According to HSE06, GaTaOCl4 (space group P1, no. 1) has a calculated energy gap of 2.72 eV.
According to HSE06, Ga3P2Sb (space group I-4m2, no. 119) has a calculated energy gap of 1.28 eV. Measurements on Ga3P2Sb (alloy, F-43m) find a band gap of 1.7 eV (film, spectroscopic ellipsometry).